Calculated properties

When YSn2 in Cmmm is calculated with r2SCAN meta-GGA, the formation energy is -0.61 eV per atom. In experiments on YSn2 (Cmcm), the formation enthalpy is -194.5 kJ/mol (direct isoperibol calorimetry).
When NbMo2 in I4/mmm is calculated with DFT (PBEsol), the formation energy is -0.10 eV per atom.
When TlNbWO6 in Imma is calculated with r2SCAN meta-GGA, the density is 6.89 g/cm³, the energy above competing phases is 3 meV/atom and the cohesive energy is 6.07 eV/atom.
When GdNiSn in Pnma is calculated with r2SCAN meta-GGA, the density is 8.98 g/cm³, the cohesive energy is 4.63 eV/atom and the states at Fermi level is 0.58 per eV per atom.